Compound & Symmetry & Case & Theory & Remark & Result & lab value \\
\hline
CaPdBr6 & R-3 & - & r2SCAN+rVV10 & - & mass per unit volume 4.62 g/cc; cohesive energy per atom 2.91 eV/atom & - \\
perovskite potassium vanadium trifluoride & Pm-3m, no. 221 & - & DFT (r2SCAN) & - & mass per unit volume 3.47 g/cc; energy relative to the most stable decomposition products -31 meV atom⁻¹; cohesive energy per atom 4.73 eV/atom & - \\
NdPd4Sb12 & Im-3 & - & DFT (r2SCAN) & - & E$_f$ -0.31 eV/atom & - \\
SnSSe & P6$_3$mc, no. 186 & two-dimensional crystal, 1-layer-thick film & r2SCAN+D3(BJ) & - & cleaving energy 0.29 J m-2 & - \\
Li$_2$Mg$_3$Si$_2$ & R3m, no. 160 & - & DFT (r2SCAN) & - & net spin moment 0.00 μ_B/atom & - \\
PdBi$_2$ & Cmce, no. 64 & - & DFT (r2SCAN) & - & mass per unit volume 11.26 g/cc; energy relative to the most stable decomposition products 103 meV atom⁻¹; cohesive energy per atom 3.00 eV/atom; Fermi-level density of states 0.49 per eV per atom & PdBi2 (α, C2/m): density = 11.65 g/cm³ (X-ray density) \\
RbInTe$_2$ & I4/mcm, no. 140 & - & r2SCAN+rVV10 & - & pressure derivative of the average refractive index (dn/dP) 62.95 10⁻³ per GPa; highest photoelastic stress coefficient 56.43 per TPa; largest longitudinal-mode acousto-optic figure of merit 134.3 10⁻¹⁵ s³/kg; maximum Brillouin figure of merit n⁷p²/(ρv) 1717 10⁻⁹ m² s/kg & - \\
Sr$_3$Si$_2$As$_4$ & C2/c, no. 15 & - & r2SCAN+rVV10 & - & volume per atom 26.7 Å3/atom & volume = 26.78 Å³/atom (diffraction) \\
orthorhombic cesium lead bromide & - & Se$_{Br}$ & the study of a defect (r2SCAN+rVV10, against HSE06's band edges, with one trapped carrier's self-interaction removed) & - & defect formation energy (DFE) with E$_F$ at the center of the band gap, under defect-favoring growth conditions 0.31 eV; E$_{peak}$ of the acceptor emission 0.98 eV; classical capture barrier 0.29 eV & - \\
Ba2InO3Br & P4/nmm & - & hybrid DFT (HSE06) & - & calculated minimum direct band gap 3.80 eV & - \\
Zr$_4$Ni$_3$CuPb$_4$ & P-43m, no. 215 & - & r2SCAN with the coupling to phonons & - & r2SCAN Sommerfeld coefficient 10.75 mJ/(mol K²) & - \\
Ru(0001)-supported Ir$_3$Au overlayer (applied strain −1%, 130 °C, 10000 Pa) & - & - & RPBE & counted from water less hydrogen & energy of O* 0.81 eV & - \\